monoclinic MnTeSe<sub>4</sub> (C2/m), at a temperature of 600 K by r2SCAN+rVV10 (remark: metallic, and in good metals electrons carry most of the heat; the lattice part leaves out scattering by electrons, so may be too high) -> phonon thermal conductivity along the a axis 1.1 W/mK, κ<sub>L</sub> along b 3.8 W/mK, κ<sub>L</sub>,c 3.2 W/mK
scheelite-type HfSiO4 (I41/a), at 300 K by r²SCAN -> lattice contribution to the thermal conductivity 16 W/mK, lattice thermal conductivity κ<sub>l</sub> in the absence of isotopic disorder 16 W/mK, lattice thermal conductivity at a crystallite size of 100 nm 8.4 W/mK, lattice component of thermal diffusivity 5.5 mm²/s, C<sub>V</sub> per unit volume 2.81 MJ/(m³ K), mode-heat-capacity-weighted average anharmonic linewidth as a percentage of frequency 0.89 [experiment: HfSiO4 (I41/amd): thermal conductivity = 11 W/(m K) (polycrystal, 295 K)]